At the r2SCAN+rVV10 with HSE06 band edges level, the CaO(100) (Fm-3m)/RbLuO2(10-11) (R-3m) heterojunction, fit 2 shows a valence band lineup (CaO measured from RbLuO2) of 1.17 eV and a conduction band lineup (CaO measured from RbLuO2) of 1.31 eV.
At the r2SCAN+rVV10 level, Pb(100) (Fm-3m) on top of Ca2Ge(001) (Pnma) (remark: this method failed a lab check: work of separation) shows a work of interfacial separation of 1.10 J/m2.
At the r²SCAN level, La3Au8Ga3 (C2/m, no. 12) shows an average La Bader charge of 1.69 e, an average Au Bader charge of -0.79 e and an average Ga Bader charge of 0.42 e.
According to r2SCANh, skutterudite CoAs3 has a computed minimum vertical gap between the valence and conduction bands of 0.63 eV. Experiment gives it a band gap of 0.18 eV (skutterudite, polycrystal, hot-pressed, resistivity).
According to DSH, gamma-GaSe (R3m, no. 160) has a computed width of the largest electronic gap close to EF of 2.184 eV and a computed energy separation between the highest filled and lowest empty states of 2.184 eV. Measurements on it find a band gap of 2.1 eV (Photoluminescence).
At the r2SCAN+rVV10 level, Sr6IrPd (C2/m) shows an absorption cross section per unit volume of a small sphere in water from 400 to 700 nm of 41 μm²/μm³ and an absorption cross section per unit volume of a small sphere in water from 700 to 1350 nm of 8.8 μm²/μm³.
According to r²SCAN, the (110) surface of Zr2Ni7 (C2/m) (ending in half a plane of Ni over Zr, Ni and Ni) has a half the trace of the surface stress tensor (tensile positive) of 1.4 N/m.
According to r2SCAN+U, BaEuMgAs2 (Cmc21, no. 36) has an average europium spin moment with its induced spin polarisation included of 6.97 μ_B.
At the HSE06 level, CdIn2I2Br2 (C2/m, no. 12) shows a computed band gap of the monolayer of 2.87 eV.
According to r2SCAN+D3(BJ), GeAsSe (Pnna, no. 52) has a wavenumber of the lowest-lying optical phonon at the Brillouin zone centre (negative if imaginary) of 25.35 cm-1.
At the r2SCAN+rVV10 level, the Mössbauer hyperfine parameters of 119Sn in Rb3CaSn2Cl9 (P-3m1, no. 164) shows a chemical isomer shift of tin relative to SnO2 or CaSnO3 of 4.33 mm/s, a tin quadrupole splitting Δ of 0.01 mm/s, a principal EFG component Vzz at the Sn site of -0.114 ×10²¹ V/m² and a tin electric field gradient (EFG) asymmetry parameter of 0.00.
According to MACE-MPA-0 (machine-learned potential), Sr3LaFe4C4 (I4mm) has an elastic stiffness constant C44 of 17.66 GPa and a νH of 0.261.